First-principles data

When Ca$_{2}$CrO$_{4}$ in C2 is calculated with r2SCAN+U, the nearest neighbours (Cr–O) is 1.83 Å and the nearest neighbours (Ca–O) is 2.26 Å.
When KSrB$_{5}$O$_{9}$ in P2$_{1}$/c is calculated with r²SCAN, the electron density of states mass is 0.63 m_e, the effective density of conduction states at 300 K is 1.3e+19 per cm³, the distance to the next conduction band is 0.44 eV, the hole mass is 6.9 m_e, the hole density of states mass is 5.2 m_e and the effective density of valence states at 300 K is 3e+20 per cm³.
We ran r2SCAN+U on Li4MnSbO6 in C2 and found that its Curie Weiss temperature is -3.8 K.
We ran r2SCAN+rVV10 shifted to the HSE06 gap on TlBiCl$_{4}$ in C2/c and found that its refractive index at long wavelengths is 2.02, its electronic permittivity is 4.06, its refractive index at 589 nm is 2.09, its birefringence at long wavelengths is 0.110, its birefringence at 589 nm is 0.125 and its Abbe number is 18.
We ran r²SCAN on GaAl3O6 in R-3 and found that its electrons per atom (filled shells, O 2p) is 5.1 and its band centre from the valence band top (filled shells, O 2p) is -2.45 eV.
We ran r²SCAN on Mg$_{7}$Zn$_{2}$In$_{2}$ in C2/m and found that its field gradient Vzz (Zn) is 2.35 ×10²¹ V/m², its field gradient's asymmetry (Zn) is 0.88, its quadrupole coupling size (Zn) is 6.93 MHz, its highest NQR line (Zn) is 1.87 MHz, its field gradient Vzz (In) is 6.59 ×10²¹ V/m² and its field gradient's asymmetry (In) is 0.26.
When La$_{3}$Bi$_{2}$Te in Immm is calculated with r2SCAN+rVV10, the formation energy is -1.51 eV/atom.
We ran r2SCAN+rVV10 on Ga$_{2}$Te$_{3}$ in P2$_{1}$/c and found that its band centre from the valence band top (filled shells, Te 5p) is -2.54 eV.
When Ba3TiMoO8 in R3m is calculated with r²SCAN, the density is 5.20 g/cm³.
When Ca2LaRuO6 in P-1 is calculated with r²SCAN, the rms displacement along one axis at 298 K (Ca) is 0.090 Å, the rms displacement along one axis at 298 K (La) is 0.075 Å, the rms displacement along one axis at 298 K (Ru) is 0.058 Å and the rms displacement along one axis at 298 K (O) is 0.092 Å.
When Ni$_{6}$GeSb in Pmm2 is calculated with r²SCAN, the interband ε2 (0.5 eV) is 52, the interband ε2 (0.75 eV) is 36, the interband ε2 (1 eV) is 29, the interband ε2 (1.25 eV) is 26, the interband ε2 (1.5 eV) is 21 and the interband ε2 (2 eV) is 14.
When RbNb6S8 in P-3 is calculated with r²SCAN, the formation energy is -1.36 eV/atom.
When the (001) face of Sr$_{2}$Pd in Pnma (slab thickness = 4.8 Å) is calculated with r²SCAN, the mean distance to the nearest neighbour is 3.114 Å, the distance between the film's outermost nuclei is 2.831 Å and the shortest distance between two atoms is 3.114 Å.
We ran r²SCAN on LiIO3 in P42/n and found that its quadrupole coupling size (I) is 909 MHz and its highest NQR line (I) is 273 MHz.
We ran r²SCAN on YZrGe4 in Amm2 and found that its volume is 19.8 Å³/atom.
When Se$_{2}$S in P1 is calculated with r2SCAN and r2SCAN+rVV10, the static dielectric constant is 6.1.
We ran r²SCAN on Y3GaSe2 in Immm and found that its shear modulus is 46.3 GPa, its Young's modulus is 114 GPa, its Poisson ratio is 0.24, its density is 5.55 g/cm³, its hydrostatic bulk modulus is 72.2 GPa and its universal anisotropy index is 1.0.
We ran HSE on the (10$\bar{1}$0) face of FeAl$_{6}$Si$_{2}$ in P$\bar{6}$2m (slab thickness = 11.5 Å) and found that its work function is 3.85 eV.
We ran r²SCAN on Mg$_{6}$Si$_{2}$N in Fm$\bar{3}$m and found that its nearest neighbours (Mg–N) is 2.09 Å and its nearest neighbours (Mg–Si) is 2.99 Å.
When SrRuRhAs$_{2}$ in I$\bar{4}$m2 is calculated with r²SCAN, the mean interband ε2 from 800 to 2500 nm is 15.
When La$_{2}$Pd$_{4}$ZnAl$_{3}$ in C222 is calculated with r2SCAN+SOC, the density of states within about 0.4 eV of the Fermi level is 0.636 states/eV per atom.
When LuRh$_{3}$B$_{2}$ in P6/mmm is calculated with GGA-PBEsol, the lowest optical phonon at the zone centre (negative if imaginary) is 69.69 cm⁻¹, the resistivity from phonons at 300 K (in the basal plane) is 83.69 μΩ cm, the resistivity from phonons at 300 K (along c) is 13.67 μΩ cm, the electron-phonon coupling constant λ is 0.727 and the electrons' mean free path at 300 K is 4.971 nm.
We ran OFR2 on CoAl$_{6}$ in Cmcm and found that its density is 3.58 g/cm³ and its states at Fermi level is 0.46 per eV per atom.
When C$_{8}$H$_{14}$CuN$_{4}$O$_{6}$ in P2$_{1}$ is calculated with r2SCAN+rVV10, the other spins edge below the valence band top is 0.43 eV and the other spins edge above the conduction band bottom is 2.10 eV.
We ran r²SCAN on K$_{2}$AsS$_{3}$ in P2$_{1}$/c and found that its magnetic moment is 0.00 μB/atom.
We ran RPBE on Ti$_{2}$GaGe$_{3}$ in Amm2 (remark: −0.49 eV on another face) and found that its adsorption energy of N by RPBE is -0.10 eV.
When NdNi2Al3 in P6/mmm is calculated with r²SCAN, the strongest Raman line is 129 cm-1.
We ran r²SCAN on Na4Mg4GaAl3H24 in P-31c and found that its bulk modulus is 32 GPa.
We ran r²SCAN on HfGaAl in Imma and found that its states at Fermi level with spin-orbit coupling is 0.21 per eV per atom.
When alpha-Ta$_{5}$Si$_{3}$ is calculated with r²SCAN, the highest phonon frequency is 413 cm-1, the mean phonon frequency is 215 cm-1, the Debye temperature of the mean phonon frequency is 412 K, the widest phonon gap is 39 cm-1, the zero point energy is 40.0 meV/atom and the isochoric specific heat at 298 K is 0.181 J/(g K).
In experiments on HfO2 (P21/c) at ambient pressure, the highest zone-centre phonon is 773 cm⁻¹ (Raman scattering). When HfO2 in P42/nmc (at 5 GPa) is calculated with r²SCAN (remark: without LO-TO splitting), the highest zone-center phonon is 702 cm-1.
When TeO3 in R-3c is calculated with r²SCAN, the mean phonon frequency (Te) is 259 cm-1 and the mean phonon frequency (O) is 473 cm-1.